DFT results

compound; symmetry; system; theory; result
CsCuGeF6; C2; -; r²SCAN; energy separation ΔE to the next valence band 0.27 eV
CoLaBN; No. 129; -; GGA-PBEsol; compression modulus 178 GPa
InSbSe3; No. 36; under uniaxial strain of +1.5% in the [100] direction; r²SCAN+D3(BJ); min. optical phonon freq. at Γ (imag. as negative) 35.32 cm-1
CuAg3; P4/nmm; -; r²SCAN; "shear elastic modulus 30.6 GPa; modulus of elasticity in tension 84.2 GPa; lateral contraction ratio ν 0.38; density 10.2 g/cm³; bulk modulus of elasticity 113 GPa; Ranganathan–Ostoja-Starzewski anisotropy index 1.7"
Nb7BaO9; No. 123; -; r²SCAN; "shear elastic modulus 131 GPa; modulus of elasticity in tension 327 GPa; lateral contraction ratio ν 0.25; density 7.04 g/cm³; bulk modulus of elasticity 214 GPa; Ranganathan–Ostoja-Starzewski anisotropy index 0.34"
Cr2Zr3N5; No. 12; -; PBEsol+DMFT; "largest paramagnetic-state d-shell local moment at long times 2.276 Bohr magnetons; instantaneous d-shell moment (maximum over sites) 2.704 Bohr magnetons"
Mg3Gd4CaLi4Si4O16F8; No. 1; -; an estimate of Ce³⁺'s light (r²SCAN+U ΔSCF and a learned potential's force constants, scaled to measurement); predicted energy of the 5d–4f luminescence of Ce³⁺ 2.32 eV
Ga2CoSc; No. 63; -; r²SCAN; "11 component of the elastic stiffness tensor in Voigt notation 204 GPa; 12 component of the elastic stiffness tensor in Voigt notation 73.6 GPa; 13 component of the elastic stiffness tensor in Voigt notation 120 GPa; 22 component of the elastic stiffness tensor in Voigt notation 180 GPa; 23 component of the elastic stiffness tensor in Voigt notation 78.4 GPa; 33 component of the elastic stiffness tensor in Voigt notation 160 GPa"